First-principles data

Compound; Space group; Theory; Result
niningerite (magnesium sulfide); -; a hybrid's calculation of manganese's light (HSE06 ΔSCF on r2SCAN+U's structure, scaled to measurement); emission energy E_em of Mn²⁺ 1.878 eV
Co₂MnMgC; P4/mmm; r²SCAN; "ω_p 2.66 eV; root-mean-square Fermi velocity 2.89 ×10⁵ m/s; ρλ 21.7 ×10⁻¹⁶ Ω m²; ħω_p,min 2.65 eV; highest plasma frequency ω_p in any direction 2.67 eV; electrical resistivity times electron mean free path (ρ·λ) for transport along the best axis 21.7 ×10⁻¹⁶ Ω m²"